Simulation summary

We ran r2SCAN on PaSiB (P-6m2) and found that its absorption cross section per unit volume of a small sphere in water from 400 to 700 nm is 13 μm²/μm³ and its absorption cross section per unit volume of a small sphere in water from 700 to 1350 nm is 4.9 μm²/μm³.
We ran r2SCAN on Na2MoTe4O12 (C2/c) and found that its me* is 5.30 m0.
When SrMnPtO6 (P312) (at 300 K) is calculated with r2SCAN, the upper cut-off frequency enclosing 50% of the integrated spectral thermal conductivity κ(ω) for 100 nm grains is 74 cm-1 and the upper cut-off frequency enclosing 90% of the integrated spectral thermal conductivity κ(ω) for 100 nm grains is 204 cm-1.
When Cl on O's site in CoNbO4 (C2/m) (site 4i at 0.14 0 0.03) is calculated with r2SCAN with HSE06 band edges (remark: further charges may be stable), the number of unpaired spins in charge state +1 is 0.00 and the number of unpaired spins in charge state 0 is 1.
We ran r2SCAN on Pd3Se (Cmcm) and found that its palladium 4d density of states at the Fermi energy per eV per palladium atom is 0.38 and its selenium 4p density of states at the Fermi energy per eV per selenium atom is 0.46.
We ran r2SCAN on ZrV6Sn4 (R-3m) and found that its average spin moment ms per V site including the moments it induces is 0.78 μ_B.
When Ta3W2MoN4 (Amm2) is calculated with r2SCAN, the calculated energy band gap is 0.00 eV.
We ran PBE0 on YAG (YAG) (Ia-3d) (on the r2SCAN structure) and found that its calculated direct gap Eg^dir is 7.01 eV. In experiments on Y3Al5O12 (Ia-3d), the band gap is 8.0 eV.
We ran r2SCAN on BaCoGe2 (Cmcm) and found that its NN Co–Ge separation is 2.45 Å and its NN Ba–Ge separation is 3.32 Å.
When Ti3Mo2Al (P4/mmm) (at 8 GPa) is calculated with r2SCAN, the volume is 15.3 Å³/atom.
When K2CoS2 (Ibam) is calculated with r2SCAN+rVV10, the Co quadrupolar coupling constant CQ (absolute value) is 15.6 MHz, the highest ν_NQR(Co) is 3.25 MHz, the Vzz(S) is -4.24 ×10²¹ V/m², the ηQ(S) is 0.09, the S quadrupolar coupling constant CQ (absolute value) is 7.11 MHz and the highest ν_NQR(S) is 3.56 MHz.
We ran Boltzmann equation in the hybrid HSE06 on V8O (P42/mnm) and found that its relative coherence contribution to the lattice thermal conductivity at 300 K (BTE, HSE06) is 1.79 % and its mode-averaged relative phonon linewidth ⟨Γ/ω⟩ (HSE06 + BTE, 300 K) is 0.46 %.